Measured properties

| formula | volume of the conventional unit cell, experimental |
|---|---|
| Pr4Se3O10F6 (C2/c, 92 atoms per cell, diffraction) | 1311 Å³, or 14.25 Å³ per atom |
| NaCl (halite, Fm-3m, Z = 4) | 179.4 Å³, or 22.43 Å³ per atom |
| KGdMo2O8 (Pbcn, 48 atoms per cell, 293 K, diffraction) | 744.3 Å³, or 15.51 Å³ per atom |
| Na3K(AlSiO4)4 (nepheline, P63, 56 atoms per cell) | 720 Å³, or 12.86 Å³ per atom |
| Fe3O4 (magnetite, Fd-3m, 56 atoms per cell, natural mineral from schist) | 591.4 Å³, or 10.56 Å³ per atom |
| InCuSe2 (I-42d, Z = 4, diffraction) | 387.8 Å³, or 24.24 Å³ per atom |
| CoAsS (cobaltite, cubic (NiSbS type), P213, Z = 4) | 175.6 Å³, or 14.63 Å³ per atom |
| Na2MgAlF7 (Imm2, Z = 4, 133 K, diffraction) | 513.4 Å³, or 11.67 Å³ per atom |
| Sr3Ru2O7 (I4/mmm, Z = 2) | 311.3 Å³, or 12.97 Å³ per atom |
| EuTl (CsCl type, Pm-3m, 2 atoms per cell, 298 K) | 62.81 Å³, or 31.40 Å³ per atom |
| Sc7CoI12 (R-3, hexagonal axes, 60 atoms per cell, single crystal, single-crystal X-ray diffraction) | 1935 Å³, or 32.25 Å³ per atom |
| SrAgAs (P63/mmc, Z = 2, diffraction) | 147.3 Å³, or 24.55 Å³ per atom |